BaCu2O4 (I41/a) by r2SCAN → phonon entropy at 50 K 12.6 J/(mol K), phonon entropy at 100 K 42.0 J/(mol K), phonon entropy at 200 K 100.8 J/(mol K), phonon entropy at 298 K 150.5 J/(mol K), phonon entropy at 600 K 256.2 J/(mol K), phonon entropy at 1000 K 341.6 J/(mol K)
Rh3Sn (P63/mmc) by r2SCAN, harmonic → S_vib(298 K, r2SCAN) 140.0 J/(mol K), max. phonon frequency at q = 0 (r2SCAN, without NAC) 239 cm-1, frequency of the most unstable phonon mode from r2SCAN (negative, or 0 if all modes are stable) 0 cm-1, frequency of the lowest-lying optic mode at the Brillouin-zone centre (r²SCAN, imaginary taken as negative) 63 cm-1, average phonon frequency (r2SCAN) 151 cm-1, r2SCAN-calculated energy of zero-point motion 28.0 meV/atom
NbCoSi (P-62m) by PBEsol+DMFT → Sommerfeld constant 6.852 mJ/(mol K²)
V2Cr4Al3C3 (C2/c) by r2SCAN → E_hull 51 meV/atom, atomisation energy per atom 5.02 eV/atom, electronic DOS g(EF) 0.60 per eV per atom, bare Sommerfeld coefficient 16.9 mJ/(mol K²), calculated density 5.15 g cm⁻³
Cu3NiO6 (Cmmm) by r2SCAN+U → E_hull 88 meV/atom, electronic DOS g(EF) 0.18 per eV per atom, bare Sommerfeld coefficient 4.3 mJ/(mol K²), calculated density 5.87 g cm⁻³
NiAs-type titanium monoselenide (TiSe) (P63/mmc) by PBEsol+DMFT → Sommerfeld constant 4.994 mJ/(mol K²)
ordered Mg0.5Zn0.5Se (Pmc21) by r2SCAN+rVV10 → Cv (T = 50 K) 15.6 J/(mol K), Cv (T = 100 K) 30.6 J/(mol K), Cv (T = 200 K) 43.0 J/(mol K), Cv (T = 298 K) 46.4 J/(mol K), Cv (T = 600 K) 49.0 J/(mol K), Cv (T = 1000 K) 49.6 J/(mol K)
HfIrPdZn (I-4m2) by r2SCAN → E_hull 54 meV/atom, atomisation energy per atom 5.54 eV/atom, electronic DOS g(EF) 0.27 per eV per atom, bare Sommerfeld coefficient 2.52 mJ/(mol K²), calculated density 14.43 g cm⁻³, formation energy per atom including spin-orbit coupling -0.766 eV/atom
Hf5Ge3 (P63/mcm) by r2SCAN → phonon entropy at 50 K 29.6 J/(mol K), phonon entropy at 100 K 101.6 J/(mol K), phonon entropy at 200 K 213.6 J/(mol K), phonon entropy at 298 K 288.0 J/(mol K), phonon entropy at 600 K 424.0 J/(mol K), phonon entropy at 1000 K 524.8 J/(mol K)
Zn2CrWN4 (P3m1), 2 + 2 superlattice by PBEsol+DMFT → Sommerfeld constant 2.328 mJ/(mol K²)
Ca3Al2N4 (C2/c), temperature: 300 by PET-OMAD, anharmonic (SCPH), at 300 K, on a structure that the potential relaxed and DFT didn't → volume at room temperature from SCPH with a machine-learned potential 13.29 Å3/atom, SCPH vibrational entropy S_vib at room temperature (MLIP) 158.4 J/(mol K) [measured: volume = 13.42 Å³/atom (293 K, diffraction)]
a-Ge29Sb34Te37 by r2SCAN+rVV10 (remark: a learned potential made the glass) → vibrational entropy at room temperature 5.56 k_B per atom, E_ZPE 20.4 meV/atom
Sr2TiRuO6 (I4/m) by r2SCAN → Cv (T = 50 K) 34 J/(mol K), Cv (T = 100 K) 90 J/(mol K), Cv (T = 200 K) 165 J/(mol K), Cv (T = 298 K) 201 J/(mol K), Cv (T = 600 K) 235 J/(mol K), Cv (T = 1000 K) 244 J/(mol K)
Sr4IrGa3 (Pmm2) by r2SCAN → E_hull 36 meV/atom, atomisation energy per atom 3.32 eV/atom, electronic DOS g(EF) 0.60 per eV per atom, bare Sommerfeld coefficient 11.36 mJ/(mol K²), calculated density 5.26 g cm⁻³, formation energy per atom including spin-orbit coupling -0.460 eV/atom
YbZnSn (P63mc) by r2SCAN → E_hull 0.0 meV/atom, atomisation energy per atom 2.86 eV/atom, electronic DOS g(EF) 0.30 per eV per atom, bare Sommerfeld coefficient 2.10 mJ/(mol K²), calculated density 8.69 g cm⁻³, formation energy per atom including spin-orbit coupling -0.606 eV/atom
Fe3SnGe2 (P6/mmm) by r2SCAN, harmonic, at constant volume → CV(298 K) from r2SCAN harmonic phonons 139.8 J/(mol K)
Zn4B2S6O25 (P-3) by r2SCAN → Cv (T = 50 K) 104 J/(mol K), Cv (T = 100 K) 248 J/(mol K), Cv (T = 200 K) 440 J/(mol K), Cv (T = 298 K) 570 J/(mol K), Cv (T = 600 K) 773 J/(mol K), Cv (T = 1000 K) 858 J/(mol K)
ZrTiC (R3m), double counting: fixed, bands: pbesol, kelvin: 600 by PBEsol+DMFT at 600 K with a fixed double counting → smaller of the magnetic-ion shares of the valence and conduction band edge states in DMFT, taken as 0 when no gap exists or a wide band sets it 0.00 %, electronic heat capacity coefficient by DMFT 4.26 mJ/(mol K²)
NiAuSn2 (P21/m) by PBEsol+DMFT → Sommerfeld constant 3.304 mJ/(mol K²)
ordered Cs1.5K0.5O3 (R-3c) by r2SCAN → E_hull 36 meV/atom, atomisation energy per atom 3.00 eV/atom, electronic DOS g(EF) 1.04 per eV per atom, bare Sommerfeld coefficient 12.25 mJ/(mol K²), calculated density 4.06 g cm⁻³
ZrPtSn (F-43m) by r2SCAN → Cv (T = 50 K) 22.8 J/(mol K), Cv (T = 100 K) 51.0 J/(mol K), Cv (T = 200 K) 67.5 J/(mol K), Cv (T = 298 K) 71.4 J/(mol K), Cv (T = 600 K) 73.8 J/(mol K), Cv (T = 1000 K) 74.4 J/(mol K)
Fe9Se2S6 (I4/mmm) by PBEsol+DMFT → Sommerfeld constant 167.69 mJ/(mol K²)
Zr4CuGa (P4/mcc) by r2SCAN → E_hull 30 meV/atom, atomisation energy per atom 5.21 eV/atom, electronic DOS g(EF) 0.98 per eV per atom, bare Sommerfeld coefficient 13.86 mJ/(mol K²), calculated density 6.96 g cm⁻³
Hf6CoIn2 (P-62m) by PBEsol+DMFT → Sommerfeld constant 28.458 mJ/(mol K²)
Y2CuAu4Al3 (P-4m2) by r2SCAN → E_hull 70 meV/atom, atomisation energy per atom 4.32 eV/atom, electronic DOS g(EF) 0.53 per eV per atom, bare Sommerfeld coefficient 12.5 mJ/(mol K²), calculated density 9.58 g cm⁻³, formation energy per atom including spin-orbit coupling -0.697 eV/atom
Y2OS2 (P21/c) by r2SCAN → Cv (T = 50 K) 20.5 J/(mol K), Cv (T = 100 K) 58.0 J/(mol K), Cv (T = 200 K) 96.0 J/(mol K), Cv (T = 298 K) 110.0 J/(mol K), Cv (T = 600 K) 120.5 J/(mol K), Cv (T = 1000 K) 123.0 J/(mol K)
Hf3Ge (I-4) by PET-MAD, by thermodynamic integration → melting temperature Tm calculated with a foundation potential 2201 K, latent heat of fusion (universal MLIP) 106.8 kJ/mol, volume change on melting (universal potential) 3.1 %
AgTiF5 (C2/c) by r2SCAN → phonon entropy at 50 K 36.4 J/(mol K), phonon entropy at 100 K 83.3 J/(mol K), phonon entropy at 200 K 158.2 J/(mol K), phonon entropy at 298 K 213.5 J/(mol K), phonon entropy at 600 K 324.8 J/(mol K), phonon entropy at 1000 K 410.9 J/(mol K)
Co2Pd2AsP (P4mm) by r2SCAN → E_hull 0.0 meV/atom, atomisation energy per atom 4.40 eV/atom, electronic DOS g(EF) 0.21 per eV per atom, bare Sommerfeld coefficient 3.00 mJ/(mol K²), calculated density 9.24 g cm⁻³
Ti4P3 (I-43d) by r2SCAN → Cv (T = 50 K) 18.2 J/(mol K), Cv (T = 100 K) 70.7 J/(mol K), Cv (T = 200 K) 130.9 J/(mol K), Cv (T = 298 K) 152.6 J/(mol K), Cv (T = 600 K) 168.7 J/(mol K), Cv (T = 1000 K) 172.2 J/(mol K)
SrIn6Ga2 (P4/mmm) by r2SCAN → atomisation energy per atom 2.62 eV/atom, electronic DOS g(EF) 0.43 per eV per atom, bare Sommerfeld coefficient 9.18 mJ/(mol K²), calculated density 6.61 g cm⁻³
Mg4Pt5Al (P4/mmm) by r2SCAN → E_hull 8 meV/atom, atomisation energy per atom 4.84 eV/atom, electronic DOS g(EF) 0.26 per eV per atom, bare Sommerfeld coefficient 6.1 mJ/(mol K²), calculated density 11.96 g cm⁻³, formation energy per atom including spin-orbit coupling -0.921 eV/atom